- LiLuOS [P4/nmm]: r2SCAN+rVV10 net magnetic moment 0.0 μB per atom
- SnGeBi4Se8 [Cm], ultrathin sheet, 2-layer-thick film: PBE+D3(BJ) cleavage energy 0.5 J/m²
- Ta8Hf [I4/mmm]: r²SCAN share of sunlight that a flat surface absorbs 32 %, plasmonic quality −ε1/ε2 at 633 nm 0.78, reflectance at 633 nm 59 %, share of daylight that a film 10 nm thick passes 46 %
- AgLi2As [Cmcm]: MACE-MPA-0 (machine-learned potential) lowest optical phonon at the zone centre (negative if imaginary) 34.73 cm⁻¹
- ordered GaP0.5As0.5 [P3m1], (11-20) surface plane, 5.9 Å thick film: PBE+D3(BJ) surface electron affinity 4.5 eV
- Bi2Li [Fm-3m]: r2SCAN+rVV10 density 8.76 g/cm³, energy above competing phases 68 meV/atom, cohesive energy 2.45 eV/atom, states at Fermi level 0.39 per eV per atom
- Cd5STe4 [Imm2]: Stillinger-Weber (force field) volume 32 Å³ per atom
- CdPbO3 [R-3c]: HSE calculated smallest direct gap 0.451 eV
- MgNaCsO2 [C2/c]: r²SCAN density 4.21 g/cm³, energy above competing phases 18 meV/atom, cohesive energy 3.74 eV/atom
- Cd2AuSn [F-43m]: GGA-PBEsol formation energy 0.1 eV per atom
- corundum-type Ti2O3 [R-3c]: r²SCAN density 4.63 g/cm³, cohesive energy 6.74 eV/atom, states at Fermi level 0.214 per eV per atom [measured: density = 4.6 g/cm³ (trigonal), cohesive energy = 6.666 eV per atom]
- Mg2Mn3Si5P10 [P1]: r²SCAN density 2.74 g/cm³, energy above competing phases 32 meV/atom, cohesive energy 3.93 eV/atom
- ordered In0.5Ga0.5Se [R3m], ultrathin sheet, 1-layer slab: PBE+D3(BJ) cleavage energy 0.3 J/m²
- CdBiO2Cl [P21/m]: r2SCAN+D4 volume 19 Å³ per atom [measured: volume = 18.65 Å³/atom (293 K, diffraction)]
- PdPo [P63/mmc]: r²SCAN share of sunlight that a flat surface absorbs 26 %, plasmonic quality −ε1/ε2 at 633 nm 1.00, reflectance at 633 nm 73 %, transmittance of daylight through a film 10 nm thick 31 %
- beta-cristobalite SiO2 [I-42d]: GGA-PBEsol static dielectric constant 4 [measured: SiO2 (phase not stated): static permittivity = 3.9]
- La2As [I4/mmm]: GGA-PBE net magnetic moment 0.0 μB per atom
- TiPb3O6 [R3]: r²SCAN volume 17 Å³ per atom
- Be3Mg2Si [P63/mmc]: r²SCAN density 2.25 g/cm³, energy above competing phases 231 meV/atom, cohesive energy 3.12 eV/atom, states at Fermi level 0.28 per eV per atom
- Hf3BN [R-3m]: r²SCAN density 12.98 g/cm³, cohesive energy 7.14 eV/atom, states at Fermi level 0.603 per eV per atom
- Cr3Si-type PtV3: GGA-PBEsol lowest optical phonon at the zone centre (negative if imaginary) 92.64 cm⁻¹
- ordered W0.5Mo0.5S2 [P-6m2], (0001) biaxial strain, ε = +1%: PBE+D3(BJ) static dielectric constant 12
- K2O [Pnma]: HSE calculated least direct gap 3.83 eV
- CaAsTe3 [R-3], ultrathin sheet, 1-layer slab: MACE-MPA-0+D3(BJ) (machine-learned potential) cleavage energy 0.4 J/m²